First-principles data

antiperovskite Ca3GeN by PBEsol+SOC => N(E) within ~0.2 eV of EF 0.742 states/eV per atom
monoclinic LaOI2 in C2/m by r2SCAN+rVV10 => total magnetic moment per atom 0.00 Bohr magnetons per atom
monoclinic HfTaS2Se2 in Pm, 2D slab, layer count 1 by PBE+D3(BJ) => cleaving energy 0.51 J m⁻²
α-PtO2 in P-3m1, sheet, 1 layer by r2SCAN+D3(BJ) => cleaving energy 0.46 J m⁻²
Y2Cu2SnSi in P3m1 by r²SCAN => density 6.29 g/cm3, E_coh 4.65 eV per atom, total density of states (TDOS) at EF 0.135 per eV per atom
tetragonal LiAlO2 in I4_1/amd by GGA-PBE => density 3.40 g/cm3, decomposition energy (negative if stable) 54 meV atom⁻¹, E_coh 5.49 eV per atom; vs measured: density = 3.51 g/cm³ (δ)
rhombohedral Hg3(BO3)2 in R-3c by r2SCAN+rVV10 => ΔHf -1.45 eV per atom
orthorhombic La3Pb5 in Cmcm by r²SCAN => ΔHf -0.67 eV per atom
gamma-MnO2 in C2/m, transition: Curie by r2SCAN+U fit to orders => Curie–Weiss temperature ΘCW from exchange parameters fitted to magnetic orderings -73 K, spin-wave bandwidth from exchange constants fitted to magnetic orderings 31 meV; vs measured: MnO2 (phase not stated): Curie-Weiss temperature = -480 K
rhombohedral IrB3S3 in R3m by r²SCAN => density 6.23 g/cm3, E_coh 5.29 eV per atom
B1 CaO by r2SCAN+rVV10 => average volume per atom 13.7 Å³ per atom; vs measured: volume = 13.92 Å³/atom (300 K, diffraction)
β-PdZn in P4/mmm by PET-OMAD-S (machine-learned potential) => average volume per atom 13.7 Å³ per atom; vs measured: volume = 14.06 Å³/atom (diffraction)